DFT results

At the HSE06 hybrid DFT level, TlCaPO4 (P2_1/m, monoclinic) shows a calculated direct band gap of 5.45 eV, a bandgap calculated with spin–orbit coupling (SOC) of 5.21 eV and a calculated minimum direct band gap with spin-orbit coupling of 5.24 eV.

At the HSE06 hybrid DFT level, double perovskite Ba2NiWO6 shows a calculated direct band gap of 4.72 eV, a bandgap calculated with spin–orbit coupling (SOC) of 4.58 eV, a calculated density of 7.76 g/cm3 and an E_hull (compound itself excluded from the hull) of -23 meV atom⁻¹. As measured, it has a band gap of 3.2 eV (powder, UV-visible diffuse reflectance).

At the HSE06 hybrid DFT level, LiBiMnF6 (P-31c) shows a calculated direct band gap of 5.07 eV and a bandgap calculated with spin–orbit coupling (SOC) of 3.91 eV.

At the HSE06 hybrid DFT level, K2Ti4O9 (C2/m, monoclinic) shows a calculated direct band gap of 4.98 eV, a calculated density of 3.43 g/cm3 and an E_hull (compound itself excluded from the hull) of -1 meV atom⁻¹. Measurements on K2Ti4O9 (C2/m) find a band gap of 3.54 eV (optical absorption edge).

At the HSE06 hybrid DFT level, TlCu2AsBr6 (R-3, rhombohedral) shows a calculated direct band gap of 2.56 eV, a bandgap calculated with spin–orbit coupling (SOC) of 2.41 eV and a calculated minimum direct band gap with spin-orbit coupling of 2.41 eV.

At the HSE06 hybrid DFT level, NaMg2RhH8 (P-3m1) shows a calculated direct band gap of 3.72 eV and a bandgap calculated with spin–orbit coupling (SOC) of 2.77 eV.

At the HSE06 hybrid DFT level, Sr3OTe2 (C2/c, monoclinic) shows a calculated direct band gap of 3.27 eV, a bandgap calculated with spin–orbit coupling (SOC) of 3.04 eV and a calculated minimum direct band gap with spin-orbit coupling of 3.04 eV.

According to HSE06 hybrid DFT, Sr2Ta2O7 (Fd-3m, cubic) has a calculated direct band gap of 3.08 eV, a bandgap calculated with spin–orbit coupling (SOC) of 3.02 eV and a calculated minimum direct band gap with spin-orbit coupling of 3.02 eV. Measurements on Sr2Ta2O7 (Cmcm) find a band gap of 4.5 eV and a band gap of 4.6 eV (powder).

According to HSE06 hybrid DFT, Ge2MoF8 (P-1, triclinic) has a calculated direct band gap of 2.30 eV.

At the HSE06+D3 level, beta-GaTe shows a calculated direct band gap of 1.46 eV, a bandgap calculated with spin–orbit coupling (SOC) of 0.47 eV, a calculated density of 5.69 g/cm3 and an E_hull (compound itself excluded from the hull) of 7 meV atom⁻¹. Experiment gives GaTe (P63/mmc) a smallest direct gap of 1.45 eV (film, optical transmission). Experiment gives GaTe (monoclinic, C2/m) a density of 5.44 g/cm³.

At the CAM-B3LYP level, chalcopyrite ZnSnAs2 (I-42d) (on the r2SCAN+rVV10 structure) shows a calculated direct band gap of 2.85 eV. Experimentally, it has a band gap of 0.7 eV (polycrystal, thermal gap from Arrhenius slope of high-temperature conductivity).

At the HSE06 hybrid DFT level, Rb15In7Ir8O30 (C2/m, monoclinic) shows a calculated direct band gap of 2.79 eV and a bandgap calculated with spin–orbit coupling (SOC) of 2.56 eV.

According to HSE06 hybrid DFT, Sr4BiTe2Br (I4/mmm, tetragonal) has a calculated direct band gap of 1.59 eV, a bandgap calculated with spin–orbit coupling (SOC) of 1.12 eV and a calculated minimum direct band gap with spin-orbit coupling of 1.14 eV.

According to HSE06 hybrid DFT, Mg2PSe (Cmmm) has a calculated direct band gap of 1.96 eV and a bandgap calculated with spin–orbit coupling (SOC) of 1.93 eV.

At the HSE06 hybrid DFT level, Ca2LaPaBi4 (P2/m, monoclinic) shows a calculated direct band gap of 0.44 eV and a bandgap calculated with spin–orbit coupling (SOC) of 0.00 eV.

At the HSEsol level, beta-YF3 shows a calculated direct band gap of 10.30 eV.